{"formula": "FeN", "sg": "F4̄3m, No. 216", "case": "Fe and N on each other's sites, charge: 0", "xc": "r2SCAN", "ΔE for site exchange of a nearby atom pair [eV]": 6.95}
{"formula": "YSc(AsO₄)₂", "sg": "I4̄m2, No. 119", "xc": "r2SCAN", "remark": "without LO-TO splitting", "ω_max(Γ) [cm^-1]": 916}
{"formula": "CoCl₂·2H₂O", "sg": "C2/m, No. 12", "xc": "r²SCAN+U+rVV10", "remark": "has imaginary modes; without LO-TO splitting", "ω_max(Γ) [cm^-1]": 3579}
{"formula": "Ba₂CaO₃", "sg": "Immm, No. 71", "xc": "SevenNet-0 (machine-learned potential)", "atomic volume [Å^3/atom]": 19.3}
{"formula": "YSnOSe₂", "sg": "P4/nmm, No. 129", "xc": "r²SCAN+rVV10", "volume-normalized absorption cross section of a small nanosphere in water (400–700 nm) [μm²/μm³]": 8.0, "volume-normalized absorption cross section of a small nanosphere in water (700–1350 nm) [μm²/μm³]": 18}
{"formula": "orthorhombic PdGe", "xc": "r2SCAN", "plasma energy ħω_p [eV]": 5.16, "RMS Fermi velocity [×10⁵ m/s]": 8.04, "product of resistivity and mean free path [×10⁻¹⁶ Ω m²]": 15.3, "lowest plasma frequency ωp [eV]": 4.67, "maximum plasma frequency [eV]": 5.46, "resistivity scaling figure of merit ρλ for the best axis [×10⁻¹⁶ Ω m²]": 13.1}
{"formula": "Zr₂BS", "sg": "R3̄m, No. 166", "xc": "r2SCAN", "N_4d(EF) of Zr in states/(eV·Zr atom)": 0.48, "N_2p(EF) of B in states/(eV·B atom)": 0.14, "N_3p(EF) of S in states/(eV·S atom)": 0.10}
{"formula": "CaRhGe", "sg": "P21/c", "xc": "r2SCAN", "N(EF) [per eV per atom]": 0.32}
{"formula": "CuPdSe₄", "sg": "C2/m, No. 12", "xc": "r2SCAN", "worst-axis ρ0λ [×10⁻¹⁶ Ω m²]": 29.7}
{"formula": "AmI₃", "sg": "P6₃/m, No. 176", "xc": "r2SCAN", "atomic volume [Å^3/atom]": 39.7}
{"formula": "gillespite-type CaCrSi₄O₁₀", "case": "V_Ca[0] defect, Ca-rich", "xc": "r²SCAN+U", "Δμ_tot [μB]": 0.0}
{"formula": "cubic perovskite CsCaF₃", "sg": "Pm3̄m, No. 221", "xc": "r2SCAN", "strongest IR peak position [cm^-1]": 369, "maximum IR mode intensity [km/mol]": 658, "infrared intensity sum [km/mol]": 1193, "highest polar LO phonon frequency [cm^-1]": 454}
{"formula": "TaMoPt₂", "sg": "Cmmm, No. 65", "xc": "MS-B86bl", "atomic volume [Å^3/atom]": 15.4}
{"formula": "C₁₀H₁₀Cl₂HgN₆O₂", "sg": "P1̄, No. 2", "xc": "r²SCAN+rVV10", "me* at 17° from [11̄0] [m₀]": 6.8, "me* at 16° from [110] [m₀]": 11, "effective electron mass at 10° to the ab-plane normal [m₀]": 18}
{"formula": "La₃Pt₂Cu₄", "sg": "C2/m, No. 12", "xc": "r2SCAN", "N_5d(EF) of La in states/(eV·La atom)": 1.10, "N_4f(EF) of La in states/(eV·La atom)": 0.10, "N_5d(EF) of Pt in states/(eV·Pt atom)": 0.18, "N_3d(EF) of Cu in states/(eV·Cu atom)": 0.090}
{"formula": "MnTiO4", "sg": "P21/c", "case": "(010) surface, ending in 2 O over MnTi, from the bulk band edges", "xc": "HSE06", "surface IP [eV]": 8.57}
{"formula": "LiLaV₂O₆", "sg": "Cmmm, No. 65", "case": "double counting: following, bands: pbesol, kelvin: 600", "xc": "PBEsol+DMFT at 600 K", "magnetic-ion PDOS normalized to the total DOS at the poorer DMFT gap edge (0 when the gap is absent or determined by a wide band) [%]": 0.00}
{"formula": "H₄NF", "sg": "P6₃mc, No. 186", "case": "at 12 GPa", "experiment": "H4NF (P63mc) at ambient pressure: volume 10.17 Å³/atom (diffraction)", "xc": "MS1", "atomic volume [Å^3/atom]": 7.3}
{"formula": "MoGe", "sg": "P2₁3, No. 198", "xc": "HSE06", "lowest optical-branch frequency at the BZ center (negative for an imaginary mode) [cm^-1]": 58.17}
{"formula": "Ca₂Ni₂Zn", "sg": "Immm, No. 71", "xc": "r2SCAN", "n(Ni 3d) per atom summed over filled states": 9.1, "normalized first moment of the occupied Ni 3d projected density of states about EF [eV]": -1.51, "n(Zn 3d) per atom summed over filled states": 10, "normalized first moment of the occupied Zn 3d projected density of states about EF [eV]": -7.25}
{"formula": "CdTe", "case": "Na_Cd–P_Te complex", "xc": "r2SCAN", "binding energy Eb (Na_Cd[-1] + P_Te[-1] -> (Na_Cd–P_Te)[-2], energy released on pairing) [eV]": -0.66}
{"formula": "L12 MnPt₃", "sg": "Pm3̄m, No. 221", "case": "+0.8% biaxial strain in the (110) plane", "experiment": "unstrained MnPt3 (Pm-3m): volume 14.80 Å³/atom (diffraction)", "xc": "r2SCAN", "atomic volume [Å^3/atom]": 15.1}
{"formula": "LaCuZn2Al", "sg": "Imm2", "xc": "PBEsol", "lowest optical-branch frequency at the BZ center (negative for an imaginary mode) [cm^-1]": 88.44}
{"formula": "V₁₁Mo", "sg": "Immm, No. 71", "case": "(001) surface, 19.0 Å film", "xc": "SevenNet-l3i5 (machine-learned potential)", "surface energy [J m-2]": 2.49}